DFT results

Mn4Ta2O9 (space group P-3c1)
functional: r2SCAN
bulk modulus: 160 GPa
experiment: bulk modulus 153.3 GPa (powder, high-pressure synchrotron XRD)

monoclinic V$_{3}$IBr$_{7}$ (space group Cm, #8)
functional: r2SCAN+U+rVV10
energy above hull: 21 meV/atom
density: 4.51 g/cm³
formation energy with spin-orbit coupling: -1.015 eV/atom